BaIr2GeAs (I4mm) | DFT (r2SCAN) | N(E_F) including spin-orbit coupling 0.40 per eV per atom
IGZO (InGaZnO4) (R3m, No. 160) | DFT-PBEsol (remark: without LO-TO splitting) | highest phonon wavenumber at q = 0 (without LO–TO splitting) 625 cm⁻¹
TiV2Co intermetallic (Immm, No. 71) | DFT (r2SCAN) | N_3d(E_F) of Ti in states/(eV·Ti atom) 0.71 | N_3d(E_F) of V in states/(eV·V atom) 0.97 | N_3d(E_F) of Co in states/(eV·Co atom) 0.44
C6H16MgO8 (P2_1/c, No. 14) | r²SCAN+rVV10 | electron effective mass along a direction 17° from the reciprocal axis c* 3.3 m_0 | m_e* along b 4.7 m_0 | electron effective mass along a direction 17° from [100] 13 m_0
RhCu2 intermetallic (P-3m1, No. 164), (0001) face, top layer Cu, then Rh | DFT (r2SCAN) | E_vac − E_F 5.01 eV
gallium aluminum nitride GaAl3N4 (Amm2, No. 38), -1.5% biaxial strain in the (001) plane, other dimensions held | HSEsol | calculated energy band gap 4.28 eV [measured: Al0.75Ga0.25N (alloy, wurtzite, P63mc): band gap 5.25 eV (film, 300 K, deep-UV photoluminescence)]
Eu2Mo3O12 (C2/c), neutral Mo vacancy | DFT (r2SCAN) | net magnetic moment of the vacancy supercell relative to the pristine supercell 2 μ_B
C (Fd-3m), Sn on C's site | hybrid DFT (HSE06) | emission FWHM at room temperature for electron capture in charge state +1 0.37 eV
Sc4Co3Zn (P4/mmm) | DFT (r2SCAN) | d ln μ/d ln V of the magnetic moment μ 1.46 | bulk modulus under hydrostatic loading 87.7 GPa
PuLiSbS4 (Imma, No. 74) | r²SCAN+rVV10 | hull distance 66 meV/atom | E_coh 4.09 eV/atom | density ρ 4.83 g/cc | energy of formation including the spin-orbit interaction -1.182 eV/atom
C15 W2Hf | PBEsol + spin-orbit coupling | EPC constant λ 0.20 | partial λ of the lowest three phonon branches relative to λ_tot 17 % | superconducting critical temperature T_c 0.00 K | T_c^aniso 0.00 K | γ (with electron-phonon mass enhancement) 3.5 mJ/(K² mol of formula units) | D(E_F) including both spins 0.42 per eV per atom
ScFe3Co8Ga4 intermetallic (R-3m, No. 166) | DFT (r2SCAN) | Ga 4s orbital occupancy per atom 1.2 | mean energy of the filled gallium 4s states measured from the Fermi level -7.56 eV | Ga 4p orbital occupancy per atom 2.7 | mean energy of the filled gallium 4p states measured from the Fermi level -3.74 eV